Computed values

r2SCAN predicts that the Pt-Ag-Au compound PtAgAu6 (P4/mmm) has an average volume per atom of 17 A^3/atom.

PBEsol gives the sodium holmium chloride Na3HoCl6 (P2_1/c) an average volume per atom of 25 A^3/atom. Measurements on Na3HoCl6 (P21/c) find a volume of 25.39 Å³/atom (293 K, diffraction).

r2SCAN gives the Ac-Mg-In compound AcMg6In2 (P4/mmm) an average volume per atom of 26 A^3/atom.

rev-vdW-DF2 predicts that O (I4/mmm) (at 4 GPa, started as Fmmm) (remark: doubtful: the cell's symmetry or starting geometry may have kept it from a lower structure) has an average volume per atom of 10 A^3/atom.

r2SCAN gives Mn4InGeC2 (P-6m2) an average volume per atom of 12 A^3/atom.

PET-OMat-S (machine-learned potential) predicts that In3Ga2BSb6 (P3m1) (-2% biaxial strain in the (11-20) plane) has an average volume per atom of 31 A^3/atom.

MACE-MPA-0 (machine-learned potential) predicts that Mg4Zn4S7Se (P3m1) (+3% biaxial strain in the (10-10) plane) has an average volume per atom of 23 A^3/atom.

r2SCAN predicts that the Ba-Pt-Al compound BaPt4Al6 (P-6m2) has an average volume per atom of 18 A^3/atom.

PET-MAD-S 1.6 (machine-learned potential) gives the hafnium tantalum vanadium carbide Hf2TaV3C4 (C2) an average volume per atom of 12 A^3/atom.

r²SCAN+rVV10 gives the cesium rubidium lithium oxide CsRb2LiO2 (Pnnm) an average volume per atom of 23 A^3/atom.

r²SCAN+D3(BJ)+SOC gives the bismuth aluminum selenide Bi3AlSe6 (R3m) an average volume per atom of 27 A^3/atom.

PET-OMat-S (machine-learned potential) predicts that Mg4Sn3 (Immm) (at 1 GPa) has an average volume per atom of 23 A^3/atom.